Computed values

When Rh₅Y₂P₂ (space group P4/mmm, No. 123) is calculated with DFT-r2SCAN, the energy above the ground-state hull is 12 meV per atom, the energy of cohesion is 5.76 eV per atom, the D(EF) is 0.36 per eV per atom, the bare Sommerfeld coefficient is 7.65 mJ/(mol K²) and the crystal density is 8.68 g cm⁻³. We ran PBEsol+DMFT on Cu₂MoMg (space group P4/mmm, No. 123) and found that its γ is 4.260 mJ/(mol K²). When Sn₃AlZr₂ (space group Amm2, No. 38) is calculated with DFT-r2SCAN, the energy above the ground-state hull is 21 meV per atom, the energy of cohesion is 4.58 eV per atom, the D(EF) is 0.30 per eV per atom, the bare Sommerfeld coefficient is 4.20 mJ/(mol K²), the crystal density is 7.18 g cm⁻³ and the formation energy with SOC is -0.457 eV per atom. When amorphous Si59B41 oxide is calculated with r2SCAN+rVV10 (remark: a learned potential made the glass; the cells have voids), the phonon contribution to the entropy at room temperature is 1.67 k_B per atom and the ZPE is 115 meV per atom. When NiTm₂As₂ (space group P6₃/mmc, No. 194) is calculated with DFT-r2SCAN, the energy above the ground-state hull is 28 meV per atom, the D(EF) is 0.21 per eV per atom, the bare Sommerfeld coefficient is 2.45 mJ/(mol K²) and the crystal density is 9.22 g cm⁻³. We ran r2SCAN+rVV10 on CdMgSe₂ (space group Pc, No. 7) and found that its vibrational entropy at 50 K is 26.4 J/(mol K), its vibrational entropy at 100 K is 62.4 J/(mol K), its vibrational entropy at 200 K is 117.2 J/(mol K), its vibrational entropy at 298 K is 153.6 J/(mol K), its vibrational entropy at 600 K is 221.6 J/(mol K) and its vibrational entropy at 1000 K is 272.0 J/(mol K). When AgErBaSe₃ (space group Cmcm, No. 63) is calculated with r2SCAN+rVV10, the vibrational entropy at 50 K is 42.0 J/(mol K), the vibrational entropy at 100 K is 109.2 J/(mol K), the vibrational entropy at 200 K is 200.4 J/(mol K), the vibrational entropy at 298 K is 257.4 J/(mol K), the vibrational entropy at 600 K is 360.6 J/(mol K) and the vibrational entropy at 1000 K is 436.2 J/(mol K). We ran DFT-r2SCAN on AgBF₄ (space group Pnma, No. 62) and found that its vibrational entropy at 50 K is 29.4 J/(mol K), its vibrational entropy at 100 K is 68.4 J/(mol K), its vibrational entropy at 200 K is 123.0 J/(mol K), its vibrational entropy at 298 K is 163.2 J/(mol K), its vibrational entropy at 600 K is 248.4 J/(mol K) and its vibrational entropy at 1000 K is 319.2 J/(mol K). We ran DFT-r2SCAN on Pu₂UCa₃N₆ (space group C2/m, No. 12) and found that its energy above the ground-state hull is 11 meV per atom, its energy of cohesion is 5.44 eV per atom, its D(EF) is 0.26 per eV per atom, its bare Sommerfeld coefficient is 7.2 mJ/(mol K²), its crystal density is 8.47 g cm⁻³ and its formation energy with SOC is -1.559 eV per atom. We ran PBEsol+DMFT on Mo₄TaW (space group Cmmm, No. 65) and found that its γ is 7.476 mJ/(mol K²). We ran DFT-r2SCAN on ZnNi₁₂Fe₃ (space group P4/mmm, No. 123) and found that its energy above the ground-state hull is 0.0 meV per atom, its energy of cohesion is 4.59 eV per atom, its D(EF) is 0.48 per eV per atom, its bare Sommerfeld coefficient is 18.1 mJ/(mol K²) and its crystal density is 8.95 g cm⁻³. We ran DFT-r2SCAN on M-type TaGdO₄ (space group C2/c, No. 15) and found that its equilibrium volume at room temperature is 12.77 A^3/atom, its crystal density (300 K) is 8.72 g cm⁻³, its static bulk modulus B0 is 156 GPa, its bulk modulus at 0 K is 152 GPa, its bulk modulus at room temperature is 148 GPa and its Cp at room temperature is 116.4 J/(mol K). Experiment gives TaGdO4 (P2/c) a volume of 12.61 Å³/atom (diffraction). When RhPtSe₄ (space group C2/m, No. 12) is calculated with r2SCAN+rVV10, the energy above the ground-state hull is 19 meV per atom, the energy of cohesion is 4.26 eV per atom, the D(EF) is 0.24 per eV per atom, the bare Sommerfeld coefficient is 3.42 mJ/(mol K²), the crystal density is 8.53 g cm⁻³ and the formation energy with SOC is -0.462 eV per atom. We ran DFT-r2SCAN on Mg₃B₇O₁₃F boracite and found that its vibrational entropy at 50 K is 5 J/(mol K), its vibrational entropy at 100 K is 31 J/(mol K), its vibrational entropy at 200 K is 127 J/(mol K), its vibrational entropy at 298 K is 230 J/(mol K), its vibrational entropy at 600 K is 511 J/(mol K) and its vibrational entropy at 1000 K is 778 J/(mol K). When Ba₄RbO₄ (space group I4/m, No. 87) is calculated with a learned potential, quasi-harmonic to first order, at constant pressure, without any electrons' part, on a structure that the potential relaxed and DFT didn't, the heat capacity at constant pressure at 300 K by a learned potential is 216.0 J/(mol K). We ran DFT-r2SCAN on ScRhGaAl4 (space group P4/mmm) and found that its energy above the ground-state hull is 0.0 meV per atom, its energy of cohesion is 4.49 eV per atom, its D(EF) is 0.28 per eV per atom, its bare Sommerfeld coefficient is 4.62 mJ/(mol K²) and its crystal density is 4.61 g cm⁻³.